Task: estimate the hybrid DFT (HSE06) result for SrSi6N8 in Imm2.
Answer: calculated minimum direct band gap 4.86 eV

Q: What does DFT (r2SCAN) give for NaTaN2 in R-3m?
A: The calculated minimum direct band gap is 2.21 eV.

Q: What does hybrid DFT (HSE06) give for barium metaborate (BaB2O4) in Imma?
A: The calculated minimum direct band gap is 6.96 eV and the calculated E_gap with SO coupling is 6.85 eV.
Experiment gives BaB2O4 (β, R3c) a band gap of 6.24 eV (single crystal, 298 K, indirect, optical absorption edge).

Task: estimate the hybrid DFT (HSE06) result for Ba2YInTe5 in Cmc2_1.
Answer: calculated minimum direct band gap 1.40 eV, calculated E_gap with SO coupling 1.14 eV and calculated spin-orbit-corrected direct band-gap energy 1.14 eV
Experimentally, it has a band gap of 1.36 eV (powder, diffuse reflectance).

Q: What does hybrid DFT (HSE06) give for weberite-type La3TaO7?
A: The calculated minimum direct band gap is 5.13 eV.
Measurements on it find a band gap of 4.6 eV (orthorhombic weberite).

Task: estimate the hybrid DFT (HSE06) result for Rb2CdSnCl6 in R-3.
Answer: calculated minimum direct band gap 3.61 eV, calculated E_gap with SO coupling 2.93 eV and calculated spin-orbit-corrected direct band-gap energy 3.58 eV

Task: estimate the hybrid DFT (HSE06) result for MgZnMnF6 in P-31c.
Answer: calculated minimum direct band gap 5.28 eV

Task: estimate the B3LYP result for La4FeSb2S10 in Pbcm (geometry optimized with r2SCAN).
Answer: calculated minimum direct band gap 2.31 eV

Q: What does hybrid DFT (HSE06) give for Cs3Na2SnP3 in Cmce?
A: The calculated minimum direct band gap is 1.95 eV, the calculated E_gap with SO coupling is 1.94 eV and the calculated spin-orbit-corrected direct band-gap energy is 1.94 eV.

Task: estimate the hybrid DFT (HSE06) result for Ga2VI8 in C2/m.
Answer: calculated minimum direct band gap 2.53 eV and calculated E_gap with SO coupling 2.47 eV

Task: estimate the DFT (r2SCAN) result for C3A (Ca3Al2O6) in I4/mmm.
Answer: calculated minimum direct band gap 3.30 eV

Task: estimate the DFT (r2SCAN) result for CdSiF6 in R-3.
Answer: calculated minimum direct band gap 6.18 eV

Q: What does hybrid DFT (HSE06) give for RbPuO3Cl in P21/m?
A: The calculated minimum direct band gap is 2.81 eV.

Task: estimate the DFT (r2SCAN) result for RaSnWO6 in P2_1/m.
Answer: calculated minimum direct band gap 3.75 eV

Q: What does r2SCAN+rVV10 give for Ti2RuO7 in P2_1/c?
A: The calculated minimum direct band gap is 0.30 eV.

Q: What does hybrid DFT (HSE06) give for BaCrP2O7 in P-1?
A: The calculated minimum direct band gap is 4.73 eV.